DFT results

formula; symmetry; system; method; remark; result; expt.
trigonal cesium thallium neptunium bromide CsTlNpBr₆; P3̄1c; -; r²SCAN+U; -; magnetisation 0.093 T; -
Ta4Ga2N; Pbam; -; r²SCAN; -; "plasma frequency 3.46 eV; rms Fermi velocity 4.67 ×10⁵ m/s; resistivity times mean free path 20.1 ×10⁻¹⁶ Ω m²; lowest plasma frequency 2.33 eV; highest plasma frequency 4.86 eV; resistivity times mean free path along best axis 10.9 ×10⁻¹⁶ Ω m²"; -
(211)-oriented tetragonal magnesium zinc platinum oxide MgZnPtO₄ surface; P4₁22; -; r²SCAN; may be polar; surface energy 1.89 J/m2; -
tetragonal zirconium(IV) fluoride; -; -; HSE; -; theoretical band gap 7.41 eV; -
monoclinic europium(II) thiocyanate; C2/c; -; r²SCAN; -; "rms displacement along one axis at 0 K (Eu) 0.040 Å; rms displacement along one axis at 0 K (C) 0.066 Å; rms displacement along one axis at 0 K (N) 0.073 Å; rms displacement along one axis at 0 K (S) 0.067 Å"; -
Tl2CdSnBr6; R3; -; r²SCAN+rVV10; -; "band centre from the valence band top (filled shells, Sn 5s) -4.99 eV; electrons per atom (filled shells, Sn 5p) 1.4; electrons per atom (filled shells, Br 4p) 5.5; band centre from the valence band top (filled shells, Br 4p) -2.32 eV"; -
monoclinic palladium tin telluride PdSnTe₃; C2/m; -; r²SCAN+rVV10 shifted to the HSE06 gap; -; "refractive index at long wavelengths 3.69; electronic permittivity 13.6; refractive index at 589 nm 4.28; birefringence at long wavelengths 0.406; birefringence at 589 nm 1.288; onset of direct absorption at 1 per μm 1.09 eV"; -
CsRb2Pb2Br7; C2/m; -; r²SCAN+rVV10; -; energy of formation -1.51 eV/atom; -
monoclinic rubidium iron oxide Rb₄Fe₂O₅; C2/c; -; r²SCAN+U and HSE06; -; highest polar longitudinal frequency 766 cm-1; -
Ta4FeAs; P4/mcc; -; r²SCAN; -; Curie Weiss temperature 6.1 K; -
4H-carborundum; -; (Cl_C + N_C) complex; HSE; Cl_C–N_C(+4) may not be converged; "transition level above valence band (+4/+3) 1.28 eV; transition level below conduction band (+4/+3) 1.86 eV"; -
hexagonal Hf₆RuAl₂ intermetallic; P6̄2m; -; r²SCAN; -; states at the Fermi level 0.92 per eV per atom; -
orthorhombic vanadium molybdenum phosphide VMoP; Pnma; -; r²SCAN; -; "unscreened plasma energy of free electrons 3.78 eV; least unscreened plasma energy over polarisations 3.22 eV; lowest plasmon 22.62 eV; plasmonic quality −ε1/ε2 at 633 nm 0.18; sunlight absorbed by an opaque piece 35 %; daylight through a 10 nm film 16 %"; -
Fm-3m Pt(111) on R-3m B6As(10-11), fit 2; -; -; r²SCAN+rVV10; -; "shortest distance across 2.12 Å; interface dipole -0.0297 eV"; -
tetragonal Hg₂Cd intermetallic; I4/mmm; -; r²SCAN; -; "absorption of a small sphere in water (400 to 700 nm) 13 μm²/μm³; absorption of a small sphere in water (700 to 1350 nm) 2.9 μm²/μm³"; -
hexagonal Cu₃Sn intermetallic; P6₃/mmc; (0001)-oriented surface, film thickness 6.4 Å; r²SCAN; -; work function 4.64 eV; -
zinc-blende BePo; F-43m; -; RPA on RPBE's orbitals, for r²SCAN+rVV10's lowest face; -; surface energy by the RPA 0.50 J/m²; -
YRhGe3; I4mm; -; PBEsol+DMFT; -; "largest lasting moment of a d shell in the paramagnet 0.036 μB; largest instantaneous moment of a d shell 1.160 μB; mass enhancement of the quasiparticles 1.020"; -
(001)-oriented monoclinic calcium cobalt oxide Ca₃Co₂O₆ surface; C2/c; O termination above CaCo, from the bulk band edges; r²SCAN+U; -; surface ionization energy 4.89 eV; -
tetragonal ordered Hf₀.₅Ti₀.₅O₂; I4₁/a; -; r²SCAN shifted to the HSE06 gap; -; "refractive index at long wavelengths 2.20; electronic permittivity 4.85; refractive index at 589 nm 2.25; birefringence at long wavelengths 0.150; birefringence at 589 nm 0.165; Abbe number 34"; Hf0.5Ti0.5O2 (orthorhombic, Pbcn): refractive index = 2.2 (film, at 550 nm, annealed, XPS Hf:Ti 0.38:0.62)
CuO; P42/mmc; -1.2% uniaxial strain along [001]; PET-MAD-S 1.6 (machine-learned potential); -; volume 10.7 Å³/atom; unstrained CuO (C2/c): volume = 9.85 Å³/atom (diffraction)
NaCdAs; Pnma; -; r²SCAN+rVV10; -; volume 22.3 Å³/atom; volume = 22.71 Å³/atom (diffraction)
monoclinic calcium tantalum molybdenum oxide Ca₂TaMoO₆; P2₁/m; -; r²SCAN+U; -; "free path beyond which half of the heat is carried at 300 K by the Boltzmann equation in r2SCAN+U 28.5 nm; share of the heat-carrying phonons' scattering that is by four-phonon collisions at 300 K by the Boltzmann equation in r2SCAN+U 8.3 %"; -
tetragonal Mg₅Zn₄Ga intermetallic; P4/mmm; -; r²SCAN; -; "interband ε2 (0.5 eV) 119; interband ε2 (0.75 eV) 99; interband ε2 (1 eV) 51; interband ε2 (1.25 eV) 22; interband ε2 (1.5 eV) 12; interband ε2 (2 eV) 6.0"; -
NiPdSi2; Pmc21; (120) surface; r²SCAN; on the PdSi side of (120), with the saddle 0.26 eV below the gas; barrier to splitting gaseous H2S in r2SCAN 0.00 eV; -
tetragonal dihafnium nitride; I4₁/amd; -; r²SCAN; -; "resistivity from phonons at 300 K (in the basal plane) 52.85 μΩ cm; resistivity from phonons at 300 K (along c) 40.65 μΩ cm; electron-phonon coupling constant λ 0.561; electrons' mean free path at 300 K 4.082 nm"; -
hexagonal TiB₂ (101̄1) on a monoclinic BiSe₂ (100) substrate; -; -; r²SCAN+rVV10; -; "shortest distance across 1.99 Å; interface dipole -0.54 eV"; -
trigonal rhodium zinc germanide Rh₃Zn₂Ge; P3̄m1; -; r²SCAN; -; "interband ε2 (3 eV) 14; interband ε2 (5 eV) 5.3"; -
MgVBO4; Cmcm; -; r²SCAN+U; -; "elastic constant (C44) 148 GPa; elastic constant (C55) 76.5 GPa; elastic constant (C66) 31.8 GPa"; -
cubic cadmium chromium telluride CdCr₂Te₄; Fd3̄m; -; r²SCAN; -; theoretical band gap 0.00 eV; -
monoclinic RbCrUO₉N; P2₁/c; -; r²SCAN; -; theoretical band gap 2.48 eV; -
monoclinic lithium bismuth neptunium selenide Li₂BiNpSe₄; P2/m; -; r²SCAN; -; "energy above hull 12 meV/atom; cohesive energy 3.77 eV/atom; density 6.56 g/cm³; formation energy with spin-orbit coupling -1.212 eV/atom"; -